r2SCAN+rVV10 predicts that IrSeBr in P3m1, No. 156 has an Ir–Se nearest-neighbor distance of 2.43 angstrom and an Ir–Br nearest-neighbor distance of 2.63 angstrom.
derived from diffusion Monte Carlo on cohesion (with LDA's fixed nodes) and from the RPA on formation and cohesion (on r2SCAN's orbitals) gives SrMg2N2 in P-3m1 a RPA underbinding in the cohesive energy of 0.09 eV per atom.
r2SCAN+rVV10 predicts that a-Si:H (88 at.% Si and 12 at.% H, mass density 2.167 g cm⁻³) (remark: a learned potential made the glass; this method failed its lab check; its conductivities tend to be low) has a κAF at 100 K of 0.394 W/m·K, a κAF at 150 K of 0.510 W/m·K, a κAF at 200 K of 0.575 W/m·K, a κAF at 250 K of 0.614 W/m·K, a κAF at 400 K of 0.665 W/m·K and a κAF at 500 K of 0.678 W/m·K.
r²SCAN predicts that the (101̄0) surface plane of EuZnGe in P6₃/mmc, No. 194 (terminated by a half-occupied layer of Eu over ZnGe) has a surface energy γ of 1.2 J/m².
r²SCAN predicts that La6Mg2N in Fm-3m has a reflectance at 450 nm of 49 %, a reflectance at 550 nm of 63 %, a reflectance at 633 nm of 64 % and a reflectance at 650 nm of 66 %.
r2SCAN+rVV10 predicts that Fr₂LiAlBi₂ in Ibam, No. 72 has an average Bader volume of Fr of 46.2 Å^3, an average Bader volume of Li of 4.6 Å^3, an average Bader volume of Al of 13.9 Å^3 and an average Bader volume of Bi of 56.1 Å^3.
r²SCAN gives CaTiAs₂ in R3̄m, No. 166 a C11 of 137 GPa, a C12 of 40.3 GPa, a C13 of 54.4 GPa, a C33 of 132 GPa, a C44 of 63.3 GPa and a C14 of 22.5 GPa.
r²SCAN predicts that TiPt₃Zn₂ in P3̄m1, No. 164 has a computed E_gap with SO coupling of 0.00 eV.
r2SCAN with hybrid band edges predicts that a-Sr₀.₇Mg₀.₃O deposited on GaN (remark: a learned potential made the glass; this method failed a lab check: barrier for electrons) has a conduction band offset (Sr0.7Mg0.3O relative to GaN) of 1.192 eV.
r2SCAN+rVV10 predicts that C₃H₇NS in P2₁2₁2₁, No. 19 has a C44 of 2.4 GPa, a C55 of 6.8 GPa and a C66 of 10.0 GPa.
HSE gives MoOBr3 in P21/c a computed minimum direct band gap of 1.64 eV.
r2SCAN+rVV10 gives the (0 1 0) surface plane of C₂H₄CuN₈O₂ in P1̄, No. 2 (terminated by NH over N) a surface energy γ of 0.3 J/m².
r²SCAN predicts that NaNi₆Ge₄ in R3̄m, No. 166 has a shear modulus of 65 GPa and an elastic modulus of 171 GPa.
r²SCAN gives the (100) surface of HfSi2O6 in C2/c (ending in 2 O over Si and O) a computed surface band gap of 5.27 eV.
r²SCAN predicts that YScPt2 in Amm2 has an Y 4d projected DOS at the Fermi level (states/eV per Y atom) of 0.74, a Sc 3d projected DOS at the Fermi level (states/eV per Sc atom) of 0.98 and a Pt 5d projected DOS at the Fermi level (states/eV per Pt atom) of 0.13.
r²SCAN gives LaCuAgSn2 in I-4m2 an absorptive part ε2 of the interband dielectric function averaged from 800 to 2500 nm of 27.
r²SCAN predicts that BaLa₂ZnS₅ in I4/mcm, No. 140 has a C11 of 102 GPa, a C12 of 44.4 GPa, a C13 of 39.8 GPa, a C33 of 114 GPa, a C44 of 36.3 GPa and a C66 of 38.3 GPa.
HSE gives an Y–La defect pair (Y_{Hf}–La_{Hf}) in m-hafnia (remark: the host may rearrange around La_Hf–Y_Hf(0)) a metastable (0/−1) defect level above the top of the valence band of 1.31 eV and a metastable (0/−1) defect level below the bottom of the conduction band of 4.37 eV.
r²SCAN gives IrP₃O₉ in Cc, No. 9 a ratio of bulk modulus to shear modulus of 1.59, a longitudinal sound velocity of 5.16 km s⁻¹, a transverse sound velocity of 3.02 km s⁻¹, an average sound velocity of 3.34 km s⁻¹, a TD of 434 K and a minimal lattice thermal conductivity (k_min) of 1.2 W/m·K.
r2SCAN+rVV10 predicts that TaSbF₁₀ in P1̄, No. 2 has an average on-site harmonic force constant for tantalum of 790 N/m, an average on-site harmonic force constant for antimony of 802 N/m and an average on-site harmonic force constant for fluorine of 181 N/m.
r²SCAN predicts that Er₂CuB₄O₁₀ in P2₁/c, No. 14 has an average volume per atom of 9 Å³ per atom. Experimentally, Er2CuB4O10 (P21/c) has a volume of 8.94 Å³/atom (diffraction).
r2SCAN+rVV10 gives the (0 1 0) surface plane of SrCaMgSbP in Cmc2₁, No. 36 (terminated by Sr over P, from the bulk band edges) a surface ionization potential (IP) of 2.5 eV.
r2SCAN+SOC gives AgScSe₂ in P3̄m1, No. 164 (remark: The undoped crystal's own electrons and holes change the coefficient by 10 μV/K or more up to 10¹⁸ per cm³ at 900 K, and the second set's often at heavier doping and lower temperature too. Those values hang on the gap, and on giving electrons and holes the same relaxation time. r2SCAN usually makes a gap too narrow. HSE06 gives these bands a gap of 1.38 eV) an intrinsic σ/τ along the a axis at 600 K of 0.0016 ×10¹⁸ per Ω m s, an intrinsic σ/τ along the a axis at 900 K of 0.052 ×10¹⁸ per Ω m s, an undoped electrical conductivity over relaxation time along the c axis at 600 K of 0.00081 ×10¹⁸ per Ω m s and an undoped electrical conductivity over relaxation time along the c axis at 900 K of 0.031 ×10¹⁸ per Ω m s.
r2SCAN+rVV10 predicts that LiTlTcCl₆ in P3̄1c, No. 163 has a ΔHf of -1.3 eV per atom.
r²SCAN gives Pt₂Al in Pmma, No. 51 a bare Drude plasma energy of 1.94 eV, a lowest principal unscreened plasma frequency of 1.68 eV, a lowest-energy plasmon of 18.93 eV, a −Re(ε)/Im(ε) at a wavelength of 633 nm of 0.08, a solar absorptivity of the opaque material of 40 % and a luminous transmittance T_lum for a 10 nm thin film of 15 %.
r2SCAN+rVV10 gives HgCdTe2 in Pnma a hole effective mass along the b axis of 0.13 mₑ, a hole effective mass along the a axis of 1.3 mₑ and a c-axis hole effective mass of 1.8 mₑ.
r²SCAN predicts that CeFeSb₂ in C2/m, No. 12 has a μ_Ce of -0.95 μ_B and a μ_Fe of 3.07 μ_B.
TM predicts that CaCo₂Si₂ in I4/mmm, No. 139 has a computed energy gap of 0.0 eV.
r²SCAN gives NiCuAl in Cmcm a small-sphere absorption in water over the 400–700 nm range of 26 μm²/μm³ and a small-sphere absorption in water over the 700–1350 nm range of 4.1 μm²/μm³.
r²SCAN predicts that RbK₂Rh₃F₁₂ in R3̄m, No. 166 has an average volume per atom of 16 Å³ per atom.
r2SCAN+SOC gives RbBaPaSe₄ in I4mm, No. 107 an Eg (r2SCAN+SOC) of 1.05 eV.
DFT-LDA gives CuHf in Pm3̄m, No. 221 a ΔHf of -0.1 eV per atom.